First-principles data

Ag3Pm5 (space group I4/mcm, No. 140) was studied in DFT (r2SCAN), where its bulk modulus K equals 48 GPa.

ordered ZnAl0.5In1.5O4 (space group R-3m, No. 166) was studied in DFT (r2SCAN), where its mean atomic volume equals 11.9 Å^3/atom.

InCo3Mg2 (space group Cmmm, No. 65) (with the lattice vectors of Mg2Rh3In) was studied in PBEsol+DMFT, where its largest paramagnetic-state d-shell local moment at long times equals 0.592 Bohr magnetons, its largest equal-time local magnetic moment of any d shell equals 1.456 Bohr magnetons and its quasiparticle mass enhancement equals 2.185.

HgMoO4 (space group C2/c) (+1.2% biaxial strain in the (100) plane) was studied in DFT-PBEsol, where its total energy per atom referenced to zero strain equals 0.959 meV atom⁻¹ and its half-trace of the in-plane stress tensor (compression negative) equals 0.920 GPa.

Within DFT (r2SCAN), TaNbWMn (space group P4mm) is found to have an orbital-resolved DOS at EF for Ta 5d (eV⁻¹ per Ta atom) of 0.28, an orbital-resolved DOS at EF for Nb 4d (eV⁻¹ per Nb atom) of 0.33, an orbital-resolved DOS at EF for W 5d (eV⁻¹ per W atom) of 0.79 and an orbital-resolved DOS at EF for Mn 3d (eV⁻¹ per Mn atom) of 0.64.

WAs2 (tungsten diarsenide) (space group Cmc21, No. 36) was studied in DFT (r2SCAN), where its shortest As–As bond length equals 2.40 angstrom and its minimum tungsten–arsenic bond distance d_min equals 2.59 angstrom.

Within DFT (r2SCAN), Ca5Au2Cd (space group I4/mcm) is found to have a bare conduction-electron plasma energy Ep of 3.20 eV, a smallest principal Drude plasma energy ħω_p of 2.99 eV, an energy of the lowest plasmon mode of 8.65 eV, a plasmonic quality factor −ε1/ε2 at 633 nm of 1.2, a solar energy absorption of an opaque layer of 28 % and a visible light transmittance of a 10 nm film of 46 %.

Sc10O6Se9 (space group C2/m) (temperature: 300) was studied in Boltzmann equation in r²SCAN+rVV10, where its isotropically averaged lattice contribution to the thermal conductivity at 300 K (vdW-corrected r2SCAN) equals 4.29 W/(m·K), its minimum over directions of the lattice thermal conductivity κl at 300 K from r2SCAN Boltzmann transport equals 3.76 W/(m·K), its r2SCAN Boltzmann-transport lattice thermal conductivity anisotropy (highest/lowest direction) at 300 K equals 1.27, its mode-averaged phonon linewidth normalized by frequency at 300 K in r2SCAN with van der Waals corrections equals 1.9 % and its fraction of the phonon thermal conductivity carried by interband tunneling at 300 K (r2SCAN BTE) equals 9.16 %.

Within hybrid DFT (HSE06), V2TiSe4 (space group Fdd2, No. 43) is found to have a calculated band gap Eg of 1.19 eV.

Within hybrid DFT (HSE06), the (110) surface of Hf3ZrFe4 (space group P4/mmm) (4.4 Å film) is found to have a vacuum work function of 3.94 eV.

LaScTe2 (space group R-3m) was studied in r²SCAN+rVV10, where its EFG Vzz (La) equals -0.85 ×10²¹ V/m², its La quadrupolar asymmetry parameter ηQ equals 0.00, its modulus of the lanthanum nuclear quadrupole coupling e²Qq/h equals 4.24 MHz, its highest NQR transition frequency for La equals 0.909 MHz, its EFG Vzz (Sc) equals -0.22 ×10²¹ V/m² and its Sc quadrupolar asymmetry parameter ηQ equals 0.00.

NiPb2TeO6 (space group Fm-3m, No. 225) was studied in r²SCAN+U, where its hull distance equals 53 meV atom⁻¹, its crystal density equals 9.13 g/cm^3 and its formation energy with SOC equals -1.205 eV atom⁻¹.

IrAsS4 (space group C2/m, No. 12) was studied in r²SCAN+rVV10, where its rms vibrational amplitude of iridium along a single axis at T = 0 K equals 0.027 angstrom, its rms vibrational amplitude of arsenic along a single axis at T = 0 K equals 0.039 angstrom and its rms vibrational amplitude of sulfur along a single axis at T = 0 K equals 0.046 angstrom.

Interstitial H in LiC2O2 (space group C2/m) (in the growth that favours it most) was studied in r²SCAN with HSE06 band edges, where its defect formation energy at mid-gap equals 1.83 eV.

Interstitial P in Mg3P2 (space group Ia-3) was studied in r²SCAN with HSE06 band edges (remark: further charges may be stable), where its PL FWHM (300 K, electron capture, initial charge +3) equals 0.42 eV.

Within DFT (r2SCAN), AlMo (space group Fd-3m, No. 227) is found to have a C_abs/V of a small sphere in water (400–700 nm) of 14 μm²/μm³ and a C_abs/V of a small sphere in water (700–1350 nm) of 3.5 μm²/μm³.

zinc-blende magnesium telluride (biaxial ε∥ = -3%, (111) plane) was studied in DFT (LDA), where its mean atomic volume equals 31.9 Å^3/atom. Measurements on unstrained MgTe (P63mc) find a volume of 33.00 Å³/atom (diffraction).

Within HISS+SOC, the (010) surface of Tl2Cu2HfSe4 (space group C2/m) (3.8 Å film) is found to have a surface ionization potential of 6.12 eV.

Within rVV10, a sheet of TiSTe (space group P2/m, No. 10) (2-layer-thick film) is found to have a vacuum work function of 5.22 eV.

Ibam SiSe2(110) on Amm2 BaTiO3(100) was studied in r²SCAN+rVV10 with HSE06 band edges, where its ΔEv (SiSe2 relative to BaTiO3) equals 1.00 eV and its ΔEc (SiSe2 relative to BaTiO3) equals 0.141 eV.

Within DFT-PBEsol, NbCo4Al (space group F-43m) (-0.75% uniaxial strain along [001]) (remark: without LO-TO splitting) is found to have a highest Γ-point phonon frequency of 410 cm-1.

Within r²SCAN+rVV10, Ca4Bi2Te (space group I-42d) (at 600 K) is found to have a κph of 0.76 W/(m·K), a lattice contribution to thermal conductivity in the isotopically pure limit of 0.77 W/(m·K), a lattice thermal conductivity at a grain size of 100 nm of 0.66 W/(m·K), a lattice contribution to the thermal diffusivity of 0.58 mm²/s, a CV/V of 1.32 MJ/(m³ K) and a heat-capacity-weighted anharmonic phonon linewidth as a percentage of frequency of 5.8.

Within r²SCAN+rVV10 with HSE06 band edges, a Se-on-Te antisite defect in Al2TeSe2 (space group I41md, No. 109) (Δμ at the growth limit of lowest defect ΔHf) is found to have a formation energy at the VBM for charge state +1 of 0.02 eV, a formation energy at the VBM for charge state 0 of 0.17 eV and a formation energy at the VBM for charge state -1 of 3.37 eV.

The (100) surface of BiTaO4 (bismuth tantalate) (space group Pnc2, No. 30) (terminated by half a plane of Bi over O) was studied in DFT (r2SCAN), where its surface formation energy equals 0.55 J m⁻².

Within hybrid DFT (HSE06), ordered K0.5Na0.5AsO3 (space group C2/c, No. 15) is found to have a calculated smallest direct gap of 5.04 eV and a calculated band gap including spin-orbit coupling of 4.97 eV.

Hf2Ge (space group I4/mcm) was studied in PET-MAD-S 1.6 (machine-learned potential), where its softest optical mode frequency at q = 0 (negative if unstable) equals 82.41 cm-1.

Within AMSET, without screening, in r²SCAN with spin-orbit coupling, RaPo (space group Fm-3m, No. 225) (temperature: 600, carriers: electrons, doping: 19) is found to have an AMSET-calculated electron mobility μe at 600 K of 15 cm²/Vs, a S (AMSET, ne = 10¹⁹ cm⁻³, T = 600 K) of -391 uV/K and a maximum n-type power factor at 600 K (AMSET) of 10.8 μW/(cm K²).

Cr8FeMn3O16 (space group Cm, No. 8) was studied in r²SCAN+U, where its second-order elastic constant C11 equals 299 GPa, its second-order elastic constant C12 equals 141 GPa, its second-order elastic constant C13 equals 129 GPa, its second-order elastic constant C22 equals 296 GPa, its second-order elastic constant C23 equals 127 GPa and its second-order elastic constant C33 equals 311 GPa.

Within DFT (r2SCAN), Zn4YSi2 (space group Cmmm, No. 65) is found to have an EFG Vzz (Y) of 4.45 ×10²¹ V/m², an Y quadrupolar asymmetry parameter ηQ of 0.06, an EFG Vzz (Si) of 2.32 ×10²¹ V/m² and a Si quadrupolar asymmetry parameter ηQ of 0.10.

The (100) surface of MgZnO2 (space group Pna21) (ending in MgZnO2 over MgZnO2, from the bulk band edges) was studied in hybrid DFT (HSE06), where its CBM depth below vacuum equals 2.99 eV.

Sn3HfLa (space group P63/mmc, No. 194) was studied in DFT (r2SCAN), where its E_form equals -0.56 eV atom⁻¹.

ScMnAc2O6 (space group P4/mmm, No. 123) was studied in r²SCAN+U, where its minimum manganese–oxygen bond distance d_min equals 1.92 angstrom, its minimum scandium–oxygen bond distance d_min equals 2.03 angstrom and its minimum actinium–oxygen bond distance d_min equals 2.81 angstrom.